C18H10F2N2 (P21/c); r2SCAN+D3(BJ); average volume per atom: 9.5 Å^3/atom
BiAc6O12 (R-3, rhombohedral); r²SCAN; average volume per atom: 18.2 Å^3/atom
Sc2Ag2SF6 (Fd-3m, cubic); r²SCAN; average volume per atom: 15.4 Å^3/atom
Pd3PtMo2 (Pmm2, orthorhombic); PET-OMAD-S (machine-learned potential); average volume per atom: 14.6 Å^3/atom
BaH2TeO2F4 (Pmn21); r²SCAN; average volume per atom: 13.7 Å^3/atom
Ba2PbO3 (P-1); HSE06; average volume per atom: 22.8 Å^3/atom
SnZnRbCs (Ama2, orthorhombic); r²SCAN; average volume per atom: 42.0 Å^3/atom
Au3Ag2MgLi (C2, monoclinic); MACE-MPA-0 (machine-learned potential); average volume per atom: 19.2 Å^3/atom
TaRbF6 (Fm-3m, cubic), [001] axis strained uniaxially by +1%; WC; average volume per atom: 25.9 Å^3/atom
Tl3S2 (P21/m, monoclinic); r2SCAN+rVV10; average volume per atom: 28.6 Å^3/atom
Na3PaPu2Te6 (C2/m); r2SCAN+rVV10; average volume per atom: 32.5 Å^3/atom
Fe6ZrGe6 (P6/mmm, hexagonal); r²SCAN; average volume per atom: 13.9 Å^3/atom [measured: volume 13.59 Å³/atom (diffraction)]
NbBaNaSe4 (P21/m, monoclinic); r2SCAN+rVV10; average volume per atom: 29.9 Å^3/atom
TaAc2NaO6 (P21/c, monoclinic); r²SCAN; average volume per atom: 14.6 Å^3/atom
PtTiSF6 (I-42d); r2SCAN+U+rVV10; average volume per atom: 14.5 Å^3/atom
stannite-type SnHgCu2Se4, (001) plane strained biaxially by +2%; AM05; average volume per atom: 25.3 Å^3/atom [measured: unstrained SnHgCu2Se4 (I-42m): volume 24.25 Å³/atom (diffraction)]
Pb4AlCu3Ca2 (P-4m2, tetragonal); r²SCAN; average volume per atom: 23.4 Å^3/atom
Ti3O5F (P-1, triclinic); r2SCAN+U; average volume per atom: 10.9 Å^3/atom
MnCoYBaO5 (P4mm, tetragonal); r2SCAN+U; average volume per atom: 12.8 Å^3/atom
ordered Sn0.5Ge0.25Si0.25O2 (I-4, tetragonal); r²SCAN; average volume per atom: 10.1 Å^3/atom
SnPt2S6 (C2/m, monoclinic); r2SCAN+rVV10; average volume per atom: 20.6 Å^3/atom
ZnHf3N2 (P63/mmc); r²SCAN; average volume per atom: 14.2 Å^3/atom
AlGaInP3 (P63mc, hexagonal); GAM; average volume per atom: 22.5 Å^3/atom
Pt2PdCa2 (C2/c, monoclinic); r²SCAN; average volume per atom: 20.8 Å^3/atom